Simulation summary

Ca2Pd4Ga3Al in P-4m2
functional: DFT (r2SCAN)
remark: metallic, and in good metals electrons carry most of the heat
ratio of bulk modulus to shear modulus: 4.17
P-wave velocity VP: 4.37 km/s
transverse wave speed cT: 1.86 km/s
average sound velocity: 2.11 km/s
T_Debye: 236 K
minimum lattice contribution to the thermal conductivity: 0.64 W m⁻¹ K⁻¹

Cu2GeTe4 in I-42m
functional: r²SCAN+rVV10
EFG Vzz (Cu): -0.04 ×10²¹ V/m²
EFG Vzz (Ge): 0.17 ×10²¹ V/m²
EFG asymmetry parameter η at the Ge site: 0.00
abs(CQ) for Ge: 0.802 MHz
frequency of the uppermost Ge NQR line: 0.134 MHz
EFG Vzz (Te): 37.8 ×10²¹ V/m²

Ag3(AsF6)F6 in P-1
functional: DFT (r2SCAN)
average volume per atom: 14.1 A^3/atom

YAu3Al3 in #11
functional: DFT (r2SCAN)
density of states at the Fermi level with spin-orbit coupling: 0.36 per eV per atom

ZrRuPdGa in #119
functional: DFT (r2SCAN)
intraband plasma frequency: 4.66 eV
root mean square (RMS) electron velocity on the Fermi surface: 6.97 ×10⁵ m/s
electrical resistivity times electron MFP: 15.9 ×10⁻¹⁶ Ω m²
lowest plasma frequency ωp: 1.74 eV
ωp,max: 7.69 eV
resistivity scaling figure of merit ρλ for the best axis: 5.96 ×10⁻¹⁶ Ω m²

half-Heusler ScPdBi in F-43m
functional: DFT (r2SCAN)
static dielectric constant: 25.4

Sc6CuSe2 in P-62m
functional: DFT (r2SCAN)
bulk modulus: 80 GPa

Ni3Zn4 in #166
functional: DFT (r2SCAN)
ρ × λ (worst axis): 9.90 ×10⁻¹⁶ Ω m²

Ta9Sn2Pb in C2/m
functional: PET-OMAD-S (machine-learned potential)
remark: without LO-TO splitting
ω_max(Γ): 210 cm⁻¹

BiPO4 in #11
functional: hybrid DFT (HSE06)
calculated lowest direct bandgap: 5.58 eV
calculated Eg^SOC: 4.65 eV
calculated lowest direct bandgap including spin-orbit interaction: 4.76 eV
lab value: optical gap 4.2 eV (from a Tauc plot for an indirect gap, at an unstated temperature, by diffuse reflectance, on a powder)

a-Hf2Si2N2O5, Zr-on-Hf substitution
functional: hybrid DFT (HSE06)
remark: this method missed its lab check in oxides; a learned potential made the glass
standard deviation of the site distribution of vertical levels for the -1 to 0 transition, referenced to the valence band top: 0.19 eV

LiZn(CO3)(OH) in #31, Li antisite on the Zn site
functional: hybrid DFT (HSE06)
remark: further charges may be stable
acceptor ionization energy (0/1-): 0.99 eV
(0/1-) level's depth below the conduction band minimum: 4.94 eV

Zr2Ti3Rh in #166
functional: DFT (r2SCAN)
width of the hyperbolic frequency range: 0.00 eV
average interband ε₂ between 800 and 2500 nm: 48

langasite-type La3Ga5HfO14
functional: hybrid DFT (HSE06)
calculated electronic band gap: 5.56 eV

BiGaAlSe4 in #126
functional: r²SCAN+rVV10
hull distance: 2 meV/atom
atomisation energy per atom: 3.62 eV atom⁻¹
mass per unit volume: 5.47 g/cm3
formation energy with SOC: -0.713 eV atom⁻¹

NiHfO3 in R-3
functional: r²SCAN+U
calculated lowest direct bandgap: 4.15 eV

YPt2Zn9 in #141
functional: DFT (r2SCAN)
average volume per atom: 15.6 A^3/atom

zinc selenide–gallium arsenide heterointerface, coherently strained to (110)-oriented Ge
functional: HSE06 + spin-orbit coupling
remark: this method failed a lab check: barrier for electrons
CBO (GaAs relative to ZnSe): -0.057 eV
lab value: the interface of GaAs with ZnSe: conduction band offset 0.05 eV (in size, crystalline ZnSe on GaAs(100), photoemission)

Tl2BiP2S7 in #15
functional: r²SCAN+rVV10
EFG Vzz (Bi): -11.2 ×10²¹ V/m²
EFG asymmetry parameter η at the Bi site: 0.45
abs(CQ) for Bi: 114 MHz
frequency of the uppermost Bi NQR line: 18.8 MHz

Pd3Au2Zn4 in C2/m
functional: DFT (r2SCAN)
first-neighbor distance r(Pd–Zn): 2.57 Å
shortest Zn–Zn bond length: 2.57 Å
first-neighbor distance r(Au–Zn): 2.67 Å

CdTiTeO6 in P312
functional: hybrid DFT (HSE06)
calculated electronic band gap: 3.88 eV

(001) Magnéli phase V8O15 surface, outermost layer O, subsurface V2O, O and O
functional: DFT (r2SCAN)
outward relaxation of surface O atoms relative to the slab center: 0.41 Å

BaIrAuGa2 in #123
functional: DFT (r2SCAN)
EFG Vzz (Ba): 4.76 ×10²¹ V/m²
EFG asymmetry parameter η at the Ba site: 0.00
abs(CQ) for Ba: 27.2 MHz
frequency of the uppermost Ba NQR line: 13.6 MHz
EFG Vzz (Ga): -24.8 ×10²¹ V/m²
EFG asymmetry parameter η at the Ga site: 0.08

Nb5Cr4Fe in #123
functional: r²SCAN + spin-orbit coupling
Fe orbital magnetic moment (spin quantization axis along c): 0.025 μB

Ni5SbSe2 in I4/mmm
functional: r²SCAN+rVV10
width of the hyperbolic frequency range: 0.00 eV
average interband ε₂ between 800 and 2500 nm: 28

MoAl in #51
functional: r²SCAN+SOC
average volume per atom: 15.2 A^3/atom

BaLa2Ta2N6 in #139, temp. 300 K
functional: DFT (r2SCAN)
50% thermal conductivity accumulation frequency: 78 cm⁻¹
90% thermal conductivity accumulation frequency: 405 cm⁻¹

Y2Sc3 in #139
functional: DFT (r2SCAN)
color coordinate L*: 76
a* (CIELAB colour): 0.00
CIELAB b*: 7
C*: 7

PdCu2Sb2 in #12
functional: r²SCAN+rVV10
mass per unit volume: 8.50 g/cm3
ΔE vs. competing phases: 35 meV/atom
atomisation energy per atom: 3.84 eV atom⁻¹
electronic DOS g(EF): 0.36 per eV per atom

VCrP2 in P-3m1
functional: DFT (r2SCAN)
EFG Vzz (V): -2.58 ×10²¹ V/m²
EFG asymmetry parameter η at the V site: 0.49
abs(CQ) for V: 3.24 MHz
frequency of the uppermost V NQR line: 0.678 MHz
EFG Vzz (Cr): 3.46 ×10²¹ V/m²
EFG asymmetry parameter η at the Cr site: 0.93

HfZrNb4 in F-43m
functional: DFT (r2SCAN)
mean net atomic charge of Hf from Bader analysis: 1.03 e
mean net atomic charge of Zr from Bader analysis: 1.15 e
mean net atomic charge of Nb from Bader analysis: -0.55 e

BaCu(CO3)2 in P-1
functional: DFT (r2SCAN)
ΔE to next VB (same spin): 0.37 eV